Calculated properties

rock-salt RbBr (Fm-3m); DFT (PBEsol); linear CTE α<sub>avg</sub> (300 K) 39.77 ppm/K; Grüneisen γ(300 K) 1.635; isobaric heat capacity C<sub>p</sub> at T = 300 K 52.28 J/(mol K); S(298.15 K) 108.18 J/(mol K) [measured: linear thermal expansion coefficient = 38 10⁻⁶/K (NaCl type), Grüneisen parameter = 1.537 (rock salt, single crystal, 295 K), heat capacity = 52.8 J/(mol K) (298.15 K), standard entropy = 110 J/(mol K) (298.15 K, evaluated compilation)]